DFT results

Ca4LaO(BO3)3 (Cm) by r2SCANh -> G (polycrystalline average) 42.3 GPa, polycrystalline Young's modulus E 112 GPa, effective isotropic Poisson ratio 0.321, elastic stiffness constant C11 162 GPa, elastic stiffness constant C12 69.8 GPa, elastic stiffness constant C13 84.8 GPa
niobium tin carbide MAX phase by vdW-DF-cx -> G (polycrystalline average) 87.9 GPa, polycrystalline Young's modulus E 226 GPa, effective isotropic Poisson ratio 0.286, elastic stiffness constant C11 274 GPa, elastic stiffness constant C12 108 GPa, elastic stiffness constant C13 138 GPa; vs measured: Young's modulus 216 GPa
L12 ZrRh3 (Pm-3m) by r2SCAN+D4 -> G (polycrystalline average) 124 GPa, polycrystalline Young's modulus E 316 GPa, effective isotropic Poisson ratio 0.277, elastic stiffness constant C11 353 GPa, elastic stiffness constant C12 177 GPa, elastic stiffness constant C13 177 GPa
yttrium gallium garnet (YGG) by r2SCAN meta-GGA -> G (polycrystalline average) 89.0 GPa, polycrystalline Young's modulus E 228 GPa, effective isotropic Poisson ratio 0.282, elastic stiffness constant C11 285 GPa, elastic stiffness constant C12 118 GPa, elastic stiffness constant C13 118 GPa; vs measured: shear modulus 92 GPa (garnet, single crystal, average from measured elastic constants, Brillouin scattering), Young's modulus 235 GPa (garnet, single crystal, average from measured elastic constants, Brillouin scattering), Poisson's ratio 0.28 (garnet, single crystal, average from measured elastic constants, Brillouin scattering), C11 287 GPa (single crystal), C12 117 GPa (garnet)